## cubic Sc7Sb [Fm-3m]
DFT (r2SCAN) results
total spin magnetization with SOC: 3.04 μB per formula unit

## monoclinic Sn3O4 [P21/c], Mg_i center
r2SCAN+rVV10, against HSE06's band edges results
donor energy level below the bottom of the conduction band: 0.51 eV
distance of the deepest charge transition level from the closer band edge: 0.51 eV

## WSi4C5 [P3m1]
rSCAN results
computed E_gap: 0.00 eV

## tetragonal NdCu2Ge2 [I4/mmm]
DFT (r2SCAN) results
real part of the dielectric constant at a wavelength of 633 nm: -0.75
imaginary part of the relative permittivity at 633 nm: 17

## trigonal HgRe2O8 [P-3m1]
rev-vdW-DF2 results
magnetic moment: 0.00 μB per atom

## hexagonal SrAuAl [P-6m2]
DFT (r2SCAN) results
average volume per atom: 25.9 Å^3/atom

## tetragonal Sr2Fe2OS2Cl2 [I4/mmm], uniaxial [001] strain of +2%
PBEsol+DMFT results
maximum PM-phase persistent d-shell moment: 3.831 Bohr magnetons
instantaneous d-shell moment (maximum over sites): 3.855 Bohr magnetons

## triclinic V2Si4O11 [P-1]
r2SCAN+U results
Pugh's ratio B/G: 1.74
longitudinal speed of sound: 7.05 km/s
S-wave velocity VS: 4.02 km/s
vm: 4.47 km/s
Debye temperature: 589 K
κL,min: 1.6 W/(m·K)

## monoclinic Rb3LaAc2O6 [C2/m]
DFT (r2SCAN) results
me*: 0.54 m0

## monoclinic ErS2 [P21/c], calculated at 300 K
DFT (r2SCAN) results
median heat-carrier MFP: 20 nm
median speed of heat-carrying phonons: 2.4 km/s
median heat-carrier lifetime: 8.5 ps

## tetragonal LaCoSn5 [P4/mmm]
DFT (r2SCAN) results
compression modulus: 63 GPa

## hexagonal Mg3RhIr2In3 [P-62m]
DFT (r2SCAN) results
density of states at the Fermi level with spin-orbit coupling: 0.39 per eV per atom

## triclinic AgV2O6 [P-1]
hybrid DFT (HSE06) results
largest sphere-integrated Ag moment magnitude: 0.49 Bohr magnetons

## orthorhombic MnAl2Ge [Cmcm]
DFT (r2SCAN) results
stiffness matrix element C11: 209 GPa
stiffness matrix element C12: 86.3 GPa
stiffness matrix element C13: 30.2 GPa
stiffness matrix element C22: 190 GPa
stiffness matrix element C23: 19.5 GPa
stiffness matrix element C33: 234 GPa

## tetragonal Ta4Mo3Mn [P4/mmm]
DFT (r2SCAN) results
average Bader volume per Ta atom: 15.3 Å^3
average Bader volume per Mo atom: 17.5 Å^3
average Bader volume per Mn atom: 14.6 Å^3

## hexagonal Ti6AlP2 [P-62m]
DFT (r2SCAN) results
formation energy: -0.81 eV/atom

## cubic Zr6GaSn [Pm-3]
DFT (r2SCAN) results
unscreened free-carrier plasma energy ħω_p: 3.58 eV
energy of the lowest plasmon mode: 16.22 eV
−ε1/ε2 at 633 nm: 0.26
absorptance averaged over the solar spectrum in the opaque limit: 36 %
visible transmittance T_vis at a film thickness of 10 nm: 23 %
average interband dielectric loss factor ε″ over the 800–2500 nm band: 52

## Sr4AgAu2 [Cm]
DFT (r2SCAN) results
Ag–Au nearest-neighbor distance: 2.96 Å
shortest Au–Au distance: 3.06 Å
Sr–Au nearest-neighbor distance: 3.19 Å
Sr–Ag nearest-neighbor distance: 3.26 Å

## trigonal Na2Ba6Mn2Ta2O17 [P-3m1]
r2SCAN + SOC results
Mn orbital magnetic moment (spin quantization axis along c): -0.022 Bohr magnetons
orbital moment μL of Mn for spins parallel to the a axis: -0.021 Bohr magnetons

## triclinic Pr2MoB2O9 [P-1], Mg_Pr center, 2i site at (0.13, 0.42, 0.31), under the growth conditions most favorable for the defect
r2SCAN with HSE06 band edges results
defect formation energy of the 0 charge state for EF at the valence band edge: 3.27 eV
defect formation energy of the -1 charge state for EF at the valence band edge: 4.22 eV

## monoclinic AgTaO3 [C2/m]
PET-OMAD-S (machine-learned potential) results
average volume per atom: 14.4 Å^3/atom
expt.: AgTaO3 (R3c): volume 12.10 Å³/atom (diffraction)

## NiH4I2O10·6H2O [P21/c]
r2SCAN+rVV10 results
Ni 3d electron count per atom (filled states): 8.2
band center ε_3d − E_VBM of occupied Ni states: -1.00 eV
H 1s electron count per atom (filled states): 0.3
band center ε_1s − E_VBM of occupied H states: -7.72 eV
I 5p electron count per atom (filled states): 1.5
band center ε_5p − E_VBM of occupied I states: -7.61 eV

## ZnGa2SiAs4 [I-42m]
DFT (r2SCAN) results
computed logarithmic volume derivative of the minimum direct bandgap: -7.62 eV
inverse volume compressibility: 74.7 GPa

## SrAgAsO4 [Cmcm], electrons
HSE06 + SOC results
S (300 K, doping 1e+18 cm⁻³): -372 μV K⁻¹
S (300 K, doping 1e+19 cm⁻³): -185 μV K⁻¹
S (300 K, doping 1e+20 cm⁻³): -55 μV K⁻¹

## V7Sn [I4/mmm], (101) surface, ending in half a plane of Sn over V
DFT (r2SCAN) results
surface formation energy: 2.30 J/m2

## Pt8Te [I4/mmm], (101) surface
DFT (r2SCAN) results
work function: 5.17 eV

## rhombohedral MgTe6O13 [R-3]
DFT (r2SCAN) results
vibrational free energy at 50 K: 61 meV/atom
vibrational free energy at 100 K: 59 meV/atom
vibrational free energy at 200 K: 48 meV/atom
vibrational free energy at 298 K: 28 meV/atom
vibrational free energy at 600 K: -68 meV/atom
vibrational free energy at 1000 K: -251 meV/atom

## trigonal In2Mg2O5 [P-3m1]
r2SCAN+rVV10 results
formation energy: -2.24 eV/atom

## orthorhombic La2Cu2Ag [Cmmm]
DFT (r2SCAN) results
imaginary part of the interband dielectric function at 3 eV: 8.4
imaginary part of the interband dielectric function at 5 eV: 5.5

## tetragonal SrHg4Ge3 [P4/mmm]
WC results
electronic DOS in a window of about ±0.2 eV centered on the Fermi energy: 0.285 states/eV per atom

## monoclinic LiPrO2 [P21/c], Cl_O center, Wyckoff position 4e (0.07, 0.63, 0.8), at the chemical potential limit most favorable to the defect
r2SCAN with HSE06 band edges results
remark: further charges may be stable
formation energy (EF = Eg/2): 0.03 eV

## Si-Al-Ta-O-N glass (cation ratio Si:Al:Ta = 62:23:15, N/(N+O) = 0.1)
hybrid DFT (HSE06) results
remark: a learned potential made the glass
computed electronic gap counting tail states: 4.207 eV